{"formula": "GaAg2S3", "sg": "Cc, monoclinic", "case": "(010)-oriented surface, 6.0 Å thick", "xc": "r2SCAN", "computed bandgap [eV]": 0.00}
{"formula": "CuF2 (cupric fluoride)", "sg": "C2/m, monoclinic", "xc": "HSE06", "computed bandgap [eV]": 3.99}
{"formula": "PtTe2 (platinum ditelluride)", "sg": "Fd-3m, cubic", "xc": "r2SCAN", "remark": "doubtful: the gap is so narrow that the bands may be crossed or inverted", "computed bandgap [eV]": 0.12, "experiment": "PtTe2 (1T monolayer, P-3m1): band gap = 0.51 eV (monolayer, film, scanning tunneling spectroscopy)"}
{"formula": "KTlI2", "sg": "R-3m", "case": "at 4 GPa", "xc": "DD-RSH-CAM", "computed bandgap [eV]": 4.14}